Calculated properties

DFT (r2SCAN) predicts that Sr<sub>2</sub>Ca<sub>8</sub>Mg (C2/m) has a total magnetic moment per atom of 0.11 μB/atom.
DFT (r2SCAN) gives SrTi(PO<sub>4</sub>)<sub>2</sub> (C2/c) a root mean square displacement (RMSD) of Sr along the crystallographic a axis at 298 K of 0.092 Å, a root mean square displacement (RMSD) of Sr along the crystallographic b axis at 298 K of 0.100 Å, an rms displacement of Sr along c at 298 K of 0.103 Å, a root mean square displacement (RMSD) of Ti along the crystallographic a axis at 298 K of 0.075 Å, a root mean square displacement (RMSD) of Ti along the crystallographic b axis at 298 K of 0.067 Å and an rms displacement of Ti along c at 298 K of 0.071 Å.
DFT (r2SCAN) predicts that Ba2RhGe (R3m) has a compression modulus of 19 GPa.
DFT (r2SCAN) gives lomonosovite (Na<sub>5</sub>Ti<sub>2</sub>Si<sub>2</sub>O<sub>9</sub>(PO<sub>4</sub>)) an atomic volume of 11.7 Å^3/atom. In the lab, Na5Ti2Si2O9(PO4) (P-1) shows a volume of 12.01 Å³/atom (diffraction).
DFT (r2SCAN) gives Sc<sub>2</sub>CoGaC (P4/mmm) a magnitude of the Co quadrupole coupling constant of 114 MHz, a highest nuclear quadrupole resonance frequency of cobalt of 24.4 MHz, a Ga-site V<sub>zz</sub> of -3.74 ×10²¹ V/m², an electric field gradient asymmetry η at the gallium nucleus of 0.74, a magnitude of the Ga quadrupole coupling constant of 15.5 MHz and a highest nuclear quadrupole resonance frequency of gallium of 8.40 MHz.
r²SCAN+rVV10 predicts that zinc blende-structured BN (110) covered by Pd (001) has an interfacial separation of 1.88 Å.
DFT (r2SCAN) predicts that KOH·H<sub>2</sub>O (P2<sub>1</sub>/c) has an electronic contribution to the dielectric constant of 2.27, an ionic dielectric constant ε<sub>ion</sub> of 4.06, a refr. index of 1.51, a refractive index anisotropy (Δn) of 0.043, a normal-incidence reflectance below the band gap of 0.041 and an electronic contribution to the polarizability of 4.36 Å³ per formula unit.
DFT (r2SCAN) gives As<sub>2</sub>O<sub>5</sub> (P2<sub>1</sub>2<sub>1</sub>2<sub>1</sub>) a centre of the most intense infrared absorption band of 789 cm-1, an integrated IR intensity (strongest peak) of 847 km/mol, a total infrared intensity of 5357 km/mol and a highest polar LO phonon frequency of 968 cm-1.
DFT (r2SCAN) predicts that Ba3Ga4Al2 (C2/m) has a CIE 1976 lightness of 74, an a* value of 1, a CIELAB b* of -4 and a C* (CIELAB color) of 5.
DFT (r2SCAN) predicts that Sr2InSbS5 (Cmc21) (remark: signs depend on the cell's orientation) has a second-order nonlinear coefficient d<sub>32</sub> of 4.66 pm/V, a second-order nonlinear coefficient d<sub>31</sub> of 3.74 pm/V and a second-order nonlinear coefficient d<sub>33</sub> of 3.65 pm/V.
DFT (r2SCAN) gives VInCu2S4 (Ama2, No. 40) an atomic volume of 22.5 Å^3/atom.
hybrid DFT (HSE06) gives Cs<sub>8</sub>AmO<sub>6</sub> (R-3) a computed min. direct gap of 1.75 eV.
PBEsol+DMFT predicts that Mn2AlInN (P4/mmm) has a maximum dynamically screened moment of a d shell in the paramagnetic state of 2.749 μ_B and a max. d-shell μ<sub>inst</sub> of 3.107 μ_B.
DFT (PBEsol) gives K<sub>4</sub>PdPtS<sub>4</sub> (Cm) a Voigt–Reuss–Hill shear modulus of 15.14 GPa, a Young's modulus (Voigt–Reuss–Hill average) of 39.98 GPa, a max. Γ phonon freq. (computed cell) of 352.4 cm-1, an enthalpy of mixing ΔH<sub>mix</sub> from the Cmc21 end members K<sub>2</sub>PdS<sub>2</sub> and K<sub>2</sub>PtS<sub>2</sub> of 0.023 meV/atom, a Poisson's ratio (Voigt–Reuss–Hill average) of 0.320 and a speed of sound (longitudinal, polycrystalline) of 3.783 km s⁻¹.
r²SCAN+rVV10 predicts that C<sub>6</sub>H<sub>10</sub>N<sub>6</sub>O<sub>4</sub> (P-1) has an atomic volume of 8.5 Å^3/atom. In experiments on C6H10N6O4 (P-1), the volume is 9.09 Å³/atom (293 K, diffraction).
DFT (r2SCAN) predicts that CsLiThO<sub>3</sub> (Cmcm) has a 5p orbital population per Cs atom (occupied states) of 5.9, a Cs 5p-band center vs. VBM (occupied states) of -7.47 eV, a 6d orbital population per Th atom (occupied states) of 1.5, a Th 6d-band center vs. VBM (occupied states) of -2.20 eV, a 5f orbital population per Th atom (occupied states) of 0.7 and a Th 5f-band center vs. VBM (occupied states) of -1.06 eV.